Simulation summary

[r²SCAN+U] CrBiF5 (space group C2/c): E_form = -2.60 eV per atom
[r²SCAN] VTi3N4 (space group P63/mmc): elastic shear modulus = 178 GPa, Young's modulus E = 438 GPa
[r²SCAN+rVV10 shifted to the HSE06 gap] AuPdK5O2 (space group P4/mmm): refractive index at 589 nm (E ⊥ c) = 2.20, c-axis refractive index at 589 nm = 2.11
[r²SCAN+rVV10 shifted to the HSE06 gap] NpRbS2 (space group R-3m): refractive index in the long-wavelength limit = 2.42, ε_inf = 5.88, optical constant n at 589 nm = 2.54, long-wavelength birefringence = 0.591, refractive-index anisotropy at 589 nm = 0.799, direct absorption edge (α = 1 μm⁻¹) = 1.46 eV
[vdW-DF-cx] Sr2SnS3F2 (space group Pnma): calculated band gap = 1.99 eV [measured: Sr2SnS3F2 (orthorhombic): band gap 3.06 eV]
[r²SCAN] MgSiAsP (space group I212121): incompressibility = 72 GPa
[r²SCAN] La3Pd3Al8 (space group Immm): reflectivity (450 nm) = 60 %, reflectivity (550 nm) = 58 %, reflectivity (633 nm) = 59 %, reflectivity (650 nm) = 59 %
[r²SCAN+rVV10] In3NaSe3 (space group Pnnm): E_form = -0.76 eV per atom
[SevenNet-0 (machine-learned potential)] SnInF5 (space group Immm), -1.5% isotropic strain within the (001) plane: strain energy = 3.768 meV/atom, average in-plane normal stress (+ tensile, − compressive) = -1.993 GPa
[r²SCAN+U+rVV10] HfNiBi2O6 (space group R3): largest atom-resolved magnetic moment = 1.71 μB, magnetization = 0.00 T, energy change from FM to the most stable non-FM ordering = -1 meV per magnetic atom
[r²SCAN] δ′-NbN (space group P63/mmc), external pressure of 1.5 GPa: average volume per atom = 10.8 A^3/atom [measured: NbN (P63/mmc) at ambient pressure: volume 10.55 Å³/atom (diffraction)]
[r²SCAN] ZnNi6Ta (space group P4/mmm): DOS(E_F) = 0.52 per eV per atom
[r²SCAN] TaSiP (space group P4/nmm): E_form = -0.66 eV per atom
[r²SCAN] PtErF7 (space group P21/c): E_form = -2.87 eV per atom
[r²SCAN+rVV10] Na2UO4 (space group Pbam): E_form = -2.83 eV per atom [measured: formation enthalpy -1890 kJ/mol (298.15 K, solution calorimetry)]
[r²SCAN] ZnIr6Fe2 (space group P42/mnm): E_form = -0.07 eV per atom
[HSE] ordered Mg0.5Zn0.5V2O5 (space group Amm2): calculated smallest direct gap = 3.61 eV
[r²SCAN] GaNi2S3 (space group Cc): net magnetization = 0.00 μB per atom
[r²SCAN+rVV10 with HSE06 band edges] R-3m NaScO2(0001) on P-3m1 MgCl2(0001): valence band offset E_v(NaScO2) − E_v(MgCl2) = 5.95 eV, conduction band offset E_c(NaScO2) − E_c(MgCl2) = 4.74 eV
[r²SCAN] CaScS2 (space group R-3m): lattice parameter a = 3.807 angstrom, c-axis lattice parameter = 19.08 angstrom
[DD-RSH-CAM with spin-orbit coupling] AgY2LiTe4 (space group P-4): calculated bandgap difference (lowest direct − fundamental, DD-RSH-CAM) = 0.00 eV
[r²SCAN+rVV10] I41/amd MoB(001) on Fm-3m HfN(100): interfacial work of separation = 3.93 J m⁻², shortest nearest-neighbour distance across the interface = 2.27 angstrom, ΔΦ (MoB relative to HfN) = 2.47 eV
[GGA-PBEsol] BiTiSc2O6 (space group R3): average volume per atom = 12.3 A^3/atom
[LC-ωPBE] PbLi2GeS4 (space group I-42m), r2SCAN-optimized structure: calculated smallest direct gap = 7.62 eV
[r²SCAN] Zn3Au5Ag2 (space group C2/c): E_form = -0.15 eV per atom
[SCAN+rVV10] CuAg2PS4 (space group I-4): average volume per atom = 19.4 A^3/atom
[r²SCAN+SOC] rock-salt HoAs, hole transport (remark: The undoped crystal's own electrons and holes change the coefficient by 10 μV/K or more up to 10²⁰ per cm³ at 300 K, up to 10²¹ at 600 K and up to 10²¹ at 900 K, and the second set's often at heavier doping and lower temperature too. Those values, of which some even have their sign reversed, hang on the overlap, and on giving electrons and holes the same relaxation time. r2SCAN can close a real gap. In the DFT code and without spin-orbit coupling, HSE06 gives these bands no gap): absolute Seebeck coefficient S(T = 900 K) at doping level N = 1e+18 cm⁻³ = -19 μV K⁻¹, absolute Seebeck coefficient S(T = 900 K) at doping level N = 1e+19 cm⁻³ = -18 μV K⁻¹, absolute Seebeck coefficient S(T = 900 K) at doping level N = 1e+20 cm⁻³ = -15 μV K⁻¹, absolute Seebeck coefficient S(T = 900 K) at doping level N = 1e+21 cm⁻³ = 28 μV K⁻¹
[r²SCAN] ordered ZrAs0.2P0.8 (space group Immm): reflectivity (450 nm) = 40 %, reflectivity (550 nm) = 37 %, reflectivity (633 nm) = 39 %, reflectivity (650 nm) = 41 %
[r²SCAN] Sc4ZrRh5 (space group P4/mmm): real dielectric function ε_1(633 nm) = -4.7, optical dielectric constant (imaginary part, 633 nm) = 12
[CHGNet 0.3.0+D3(BJ) (machine-learned potential)] LuI3 (space group P63/m): average volume per atom = 45.5 A^3/atom
[r²SCAN] GaLuO3 (space group P63/mmc): density = 8.16 g/cm^3, signed distance to the hull of all other phases (positive above) = 36 meV/atom, atomization energy per atom = 6.11 eV per atom [measured: GaLuO3 (phase not stated): density 8.8 g/cm³]
[r²SCAN+rVV10] Y2CI2 (space group P-3m1): E_exf per unit area = 16.4 meV/Å², exfoliation energy E_exf = 42 meV/atom, monolayer ionization potential = 5.36 eV